First-principles data

| Compound | Symmetry | Case | Method | Remark | Result |
|---|---|---|---|---|---|
| Ba5 Ga5 Si1 | P-6m2 | - | r2SCAN | - | PDOS(E_F) of barium 5d orbitals per eV per atom of Ba 0.40; PDOS(E_F) of gallium 4s orbitals per eV per atom of Ga 0.019; PDOS(E_F) of gallium 4p orbitals per eV per atom of Ga 0.43; PDOS(E_F) of silicon 3p orbitals per eV per atom of Si 0.32 |
| Cs2 In1 S4 Sc1 | P-3m1 | - | LDA | - | bulk modulus B 55 GPa |
| Ag2SnSiTe4 | Fmm2 | - | HSE06 + spin-orbit coupling | - | carrier concentration n = p in the undoped material at 600 K 3.1e+16 per cm³; carrier concentration n = p in the undoped material at 900 K 6.5e+17 per cm³ |
| Mn1 S2 Se2 Ti1 V1 | Cm | - | r2SCAN | - | occupation n_4p per Se atom 4.8; normalized first moment of the occupied Se 4p projected density of states about the VBM -3.23 eV; occupation n_3p per S atom 4.7; normalized first moment of the occupied S 3p projected density of states about the VBM -3.81 eV |
| Co1 Nb1 Pb1 | F-43m | - | RPA@r2SCAN | - | ΔE_f -0.02 eV per atom |
| Cu1 Ga1 Te3 Zr1 | P21/m | - | r2SCAN+rVV10 | - | normalized first moment of the occupied Zr 4d projected density of states about the VBM -3.02 eV; occupation n_5s per Te atom 1.7; normalized first moment of the occupied Te 5s projected density of states about the VBM -11.69 eV; occupation n_5p per Te atom 4.4; normalized first moment of the occupied Te 5p projected density of states about the VBM -3.22 eV |
| Ge6 Ho1 Mn6 | P6/mmm | - | r2SCAN | 4f levels left out | calculated energy band gap 0.00 eV |
| Hf1 N3 Y2 | Immm | - | r2SCAN | - | unscreened plasma energy ħω_pl 5.3 eV; r.m.s. band velocity at the Fermi level 0.91 ×10⁶ m/s; density of states at the Fermi level for both spins 0.17 per eV per atom; electron–phonon mass-enhancement parameter λ 0.40; transport electron-phonon coupling constant 0.47; phonon energy at which the cumulative transport electron-phonon coupling reaches half its total 44 meV |
| HfTiNi2Cu2Ga2 | P-4m2 | - | SG4 | - | electronic DOS in a window of about ±0.4 eV centered on the Fermi energy 0.450 states/eV per atom |
| Cd2 Cl1 H3 O3 | Pnma | - | r2SCAN | - | mean Bader effective charge Q_B of Cd 1.34 e; mean Bader effective charge Q_B of O -1.24 e; mean Bader effective charge Q_B of H 0.58 e; mean Bader effective charge Q_B of Cl -0.71 e |
| In1 Pd1 | Pm-3m | dilute-limit Cu incorporation | r2SCAN | it replaces In | solution energy E_sol at solute saturation 0.27 eV; volume change ΔV -8.0 Å³ per solute atom |
| BaMg2GaAlN4 | P2/m | - | an estimate of Ce³⁺'s light (PBEsol ΔSCF and a learned potential's force constants) | - | estimated Stokes shift for trivalent cerium 0.09 eV; estimated PL linewidth of each Ce(III) doublet component at T = 300 K 131 meV |
| Ag2 Al1 Mn2 S6 | C2/m | - | HSE06 | - | calculated E_g (one spin channel) 2.33 eV |
| Au2 Ba3 Sb2 | C2/m | - | r2SCAN+rVV10 | - | C_abs/V of a small sphere in water (400–700 nm) 13 μm²/μm³; C_abs/V of a small sphere in water (700–1350 nm) 9.5 μm²/μm³ |
| MgHg3S4 | P-43m | Li on Mg's site | HSE06 | - | charge-state transition level (+/-) referenced to the VBM 0.52 eV; charge-state transition level (+/-) under the CBM 0.85 eV |
| Ca10 F1 Si6(112) surface | I-42m | top layer Ca, then Ca2F, Ca and 2 Ca | r2SCAN | - | E_vac − E_F 2.72 eV |
| Cd1 Mg14 O16 Zn1 | P4/mmm | - | r2SCAN | - | E(VB) − E(VB−1) 0.41 eV |
| P2 S8 Zn3 | P-4n2 | T/K = 600 | r2SCAN | - | κ_L 2.1 W/mK; phonon thermal conductivity of the isotopically pure crystal 2.1 W/mK; lattice thermal conductivity including grain-boundary scattering (100 nm grains) 1.5 W/mK; thermal diffusivity of the lattice 1.2 mm²/s; isochoric heat capacity Cv 1.85 MJ/(m³ K); anharmonic phonon linewidth as a percentage of phonon frequency (weighted by heat capacity) 4.4 |
| Fm-3m Al(111) on P21/m Pt6Si5(001) | - | - | r2SCAN+rVV10 | - | work per unit area to separate the interface into two free surfaces 2.88 J m⁻²; closest atomic contact across the interface 2.42 Å; ΔΦ (Al relative to Pt6Si5) -1.08 eV |
| Hf1 N1 O2 Sc1 | I212121 | - | PBEsol | without LO-TO splitting | maximum zone-center phonon frequency (no LO-TO splitting) 848 1/cm |
| Al2 Br8 Eu1 | P2/c | - | r2SCAN+rVV10 | - | magnetisation μ_0M 0.23 T |
| BiRuSe | P21/c | at 600 K | r2SCAN | - | intragrain lattice thermal conductivity along a for a grain size of 100 nm 3.1 W/mK; single-grain lattice thermal conductivity κ_l (b axis, 100 nm grain) 3.3 W/mK; lattice thermal conductivity κ_L of an individual 100 nm crystallite along the c axis 3.2 W/mK |
| N1 Te1 U1 | P4/nmm | - | r2SCAN | - | occupation n_6d per U atom 2.1; occupied U 6d band center relative to the Fermi level -4.04 eV; occupation n_5f per U atom 2.8; occupied U 5f band center relative to the Fermi level -1.44 eV; occupation n_2p per N atom 3.6; occupied N 2p band center relative to the Fermi level -3.93 eV |
| Au1 B1 S2 | C2/c | - | r2SCAN+rVV10 | - | conduction-band effective mass 1.40 m0 |